Computed values

Compound, Space group, Method, Result, experiment
lead-tin yellow type I (Pb2SnO4), P4_2/mbc, r2SCAN, shear modulus of elasticity 15.1 GPa; Young's modulus E 41.6 GPa; Poisson's ratio 0.38; mass density 8.06 g/cm³; bulk modulus of elasticity 56.8 GPa; elastic anisotropy (universal index) 19, "Pb2SnO4 (orthorhombic ambient phase, Pbam): bulk modulus = 36 GPa (high-pressure powder X-ray diffraction)"
OsTe2, Pnnm, r2SCAN, shear modulus of elasticity 85 GPa; Young's modulus E 210 GPa, -
Nb4C3, C2/c, r2SCAN+rVV10, shear modulus of elasticity 155 GPa; Young's modulus E 384 GPa, -
ZnC4O4·2H2O, C2/c, r2SCAN+rVV10, shear modulus of elasticity 15 GPa; Young's modulus E 41 GPa, -
MgMnF6, R-3, r2SCAN+U, shear modulus of elasticity 38 GPa; Young's modulus E 82 GPa, -
Zr2Cu2Ga3, Cmcm, r2SCAN, shear modulus of elasticity 76.6 GPa; Young's modulus E 192 GPa; Poisson's ratio 0.25; mass density 7.54 g/cm³; bulk modulus of elasticity 130 GPa; elastic anisotropy (universal index) 0.33, -
La2RuAgC, P4/mmm, r2SCAN, shear modulus of elasticity 38.0 GPa; Young's modulus E 101 GPa; Poisson's ratio 0.32; mass density 7.40 g/cm³; bulk modulus of elasticity 91.7 GPa; elastic anisotropy (universal index) 3.6, -
Pd6BBi2, Fm-3m, r2SCAN, shear modulus of elasticity 19.5 GPa; Young's modulus E 55.8 GPa; Poisson's ratio 0.43; mass density 11.9 g/cm³; bulk modulus of elasticity 132 GPa; elastic anisotropy (universal index) 0.00, -
Ni2PdO4, Cmmm, r2SCAN+U, shear modulus of elasticity 73.3 GPa; Young's modulus E 188 GPa; Poisson's ratio 0.28; mass density 6.40 g/cm³; bulk modulus of elasticity 141 GPa; elastic anisotropy (universal index) 0.22, -
Sc3Ge4, Cmcm, r2SCAN, shear modulus of elasticity 58.2 GPa; Young's modulus E 144 GPa; Poisson's ratio 0.24; mass density 5.32 g/cm³; bulk modulus of elasticity 90.4 GPa; elastic anisotropy (universal index) 0.15, -
Cd4In8Sn4AsP15, Cm, r2SCAN+rVV10, shear modulus of elasticity 32 GPa; Young's modulus E 83 GPa, -
Sc2SnS4, Cmcm, r2SCAN, shear modulus of elasticity 33.2 GPa; Young's modulus E 84.6 GPa; Poisson's ratio 0.28; mass density 3.72 g/cm³; bulk modulus of elasticity 62.5 GPa; elastic anisotropy (universal index) 0.29, -
Bi4Mn3ScO12, C2, r2SCAN+U, shear modulus of elasticity 60.1 GPa; Young's modulus E 150 GPa; Poisson's ratio 0.25; mass density 8.04 g/cm³; bulk modulus of elasticity 95.0 GPa; elastic anisotropy (universal index) 0.42, -
Ti2CuZn3, Pmm2, r2SCAN, shear modulus of elasticity 73.3 GPa; Young's modulus E 183 GPa; Poisson's ratio 0.25; mass density 6.76 g/cm³; bulk modulus of elasticity 120 GPa; elastic anisotropy (universal index) 0.22, -
SrAl2Ge2O8, P-3, r2SCAN, shear modulus of elasticity 37.4 GPa; Young's modulus E 98.7 GPa; Poisson's ratio 0.32; mass density 3.63 g/cm³; bulk modulus of elasticity 90.2 GPa; elastic anisotropy (universal index) 0.22, -
Ti3W13, R-3m, r2SCAN, shear modulus of elasticity 107 GPa; Young's modulus E 285 GPa, -
MnTa2O6, Pbcn, r2SCAN+U, shear modulus of elasticity 70.2 GPa; Young's modulus E 183 GPa; Poisson's ratio 0.30; mass density 8.00 g/cm³; bulk modulus of elasticity 152 GPa; elastic anisotropy (universal index) 0.21, density = 8.1 g/cm³ (tantalite)
MgAg7Al4, P-3m1, r2SCAN, shear modulus of elasticity 29.4 GPa; Young's modulus E 80.3 GPa; Poisson's ratio 0.37; mass density 7.41 g/cm³; bulk modulus of elasticity 100 GPa; elastic anisotropy (universal index) 9.7, -
YbFe2Si2, I4/mmm, r2SCAN, shear modulus of elasticity 52.3 GPa; Young's modulus E 134 GPa; Poisson's ratio 0.28; mass density 7.41 g/cm³; bulk modulus of elasticity 104 GPa; elastic anisotropy (universal index) 3.0, -
CaIrPtSi2, P4/nmm, r2SCAN, shear modulus of elasticity 65.7 GPa; Young's modulus E 173 GPa; Poisson's ratio 0.31; mass density 9.46 g/cm³; bulk modulus of elasticity 153 GPa; elastic anisotropy (universal index) 0.08, -
TlTmSe2, R-3m, r2SCAN+rVV10, shear modulus of elasticity 28.5 GPa; Young's modulus E 71.3 GPa; Poisson's ratio 0.25; mass density 7.97 g/cm³; bulk modulus of elasticity 48.2 GPa; elastic anisotropy (universal index) 0.77, -
Hf2TiN3, P-3m1, r2SCAN, shear modulus of elasticity 176 GPa; Young's modulus E 435 GPa, -
MgPt4Ga2Al, R-3m, r2SCAN, shear modulus of elasticity 45.4 GPa; Young's modulus E 124 GPa; Poisson's ratio 0.36; mass density 13.4 g/cm³; bulk modulus of elasticity 135 GPa; elastic anisotropy (universal index) 0.64, -
La5GaSe4, I4/m, r2SCAN+rVV10, shear modulus of elasticity 37.1 GPa; Young's modulus E 94.3 GPa; Poisson's ratio 0.27; mass density 6.23 g/cm³; bulk modulus of elasticity 68.4 GPa; elastic anisotropy (universal index) 1.9, -